First-principles data

stannite-type CuZn₂GaS₄, point defect Fe_Zn; HSE06; (+/0) thermodynamic transition level above the valence band edge 0.12 eV; (+/0) thermodynamic transition level below the conduction band edge 2.51 eV; (0/−) thermodynamic transition level above the valence band edge 2.51 eV; (0/−) thermodynamic transition level below the conduction band edge 0.12 eV
Sc₆Os₇Al₁₆ (Fm3̄m, No. 225); r2SCAN; B_0 151 GPa
SrMoAsO6 (P312); HSE06 (remark: without LO-TO splitting); maximum zone-center phonon frequency (no LO-TO splitting) 760 cm⁻¹
GaAs(001) covered by Y₃Au₂; r2SCAN; interfacial energy -1.33 J/m^2
LiZnI3 (P-1); r²SCAN+rVV10; number of 3d electrons per zinc atom in filled states 10; centre of gravity of the occupied Zn 3d states with respect to the top of the valence band -6.29 eV; number of 5p electrons per iodine atom in filled states 5.6; centre of gravity of the occupied I 5p states with respect to the top of the valence band -1.55 eV
PbO/HgI₂ bilayer; r²SCAN+rVV10; E_b 8.57 meV/Å²; interlayer spacing 3.73 Å; potential step due to the interface dipole -0.235 eV
WTeSe on WTe2; r²SCAN+rVV10; E_b 17.52 meV/Å²; interlayer spacing 3.686 Å; potential step due to the interface dipole 0.074 eV
polar orthorhombic HfO₂ (Pca2₁, No. 29); PBEsol; cell volume per atom 10.9 Å3/atom; vs observed: HfO2 (P21/c): volume = 11.53 Å³/atom (diffraction)
Mg₃Ge₂ (P4₃2₁2, No. 96); LDA; DOS within ~0.4 eV of E_F 0.314 states/eV per atom
Mn₄Ir₂Si (Pmmm, No. 47); r2SCAN; net spin moment 0.00 μB/atom
Ag(111)/Ti-terminated Ti₂SnC(0001); r²SCAN+rVV10; ideal work of separation (W_sep) 3.33 J/m^2; adhesion work (no more than twice the surface energy of the metal) 2.48 J/m^2; equilibrium contact angle 0 degrees; interfacial separation 2.47 Å
wittichenite BiCu₃S₃, point defect Bi_S, at (0.12, 0.55, 0.75) on Wyckoff site 4a, growth optimized to form this defect; r²SCAN with HSE06 band edges; E_form (E_F at midgap) 1.60 eV
CuGa₅O₈ (F4̄3m, No. 216); r2SCAN; ⟨q_Bader⟩(Cu) 0.77 e; ⟨q_Bader⟩(Ga) 1.96 e; ⟨q_Bader⟩(O) -1.32 e
Zr₄C₃ (R3̄m, No. 166); HSE06; DOS within ~0.2 eV of E_F 0.269 states/eV per atom
Rb₂LiLuSb₂ (Ibam, No. 72), 121Sb Mössbauer spectroscopy; r²SCAN+rVV10; isomeric shift of Sb referred to InSb 1.33 mm/s; electric quadrupole interaction parameter eQV_zz for antimony -4.40 mm/s; V_zz at the Sb nucleus 10.0 ×10²¹ V/m²; η of the EFG at Sb 0.15
NiPtRhO6 (P-31c); r²SCAN+U; V_zz at the O nucleus -7.69 ×10²¹ V/m²; η of the EFG at O 0.53; modulus of the oxygen nuclear quadrupole coupling e²Qq/h 4.76 MHz; highest NQR transition frequency for O 1.36 MHz
C₈H₆CdClN₃O₃S (P2₁, No. 4); r²SCAN+rVV10; cell volume per atom 11.3 Å3/atom; vs observed: volume = 11.54 Å³/atom (100 K, diffraction)
PbY2IrO8 (Cmmm); r2SCAN; nearest-neighbour Ir–O distance 1.87 Å; nearest-neighbour Pb–O distance 2.10 Å; nearest-neighbour Y–O distance 2.18 Å
CaCd₂AsSb (P3m1, No. 156); PBEsol; minimum optical phonon frequency ω_min at the Γ point (imaginary modes negative) 53.98 cm⁻¹
cubic ZrOS; r2SCAN; distance to the convex hull 0.0 meV/atom; energy of cohesion 6.63 eV/atom; calculated density 4.94 g/cm3; vs observed: density = 4.87 g/cm³ (cubic)
NbIrCo₂ (P4/mmm, No. 123); HSEsol; cell volume per atom 12.4 Å3/atom
Ag2Al2SeS3 (C2), (20-1) surface; r2SCAN; surface formation energy 0.50 J/m^2
RuSn₂ (I4/mcm, No. 140); r²SCAN-L; calculated energy band gap 0.00 eV
USeI (Pmmn, No. 59); r²SCAN+rVV10; distance to the convex hull 91 meV/atom; energy of cohesion 4.77 eV/atom; calculated density 6.48 g/cm3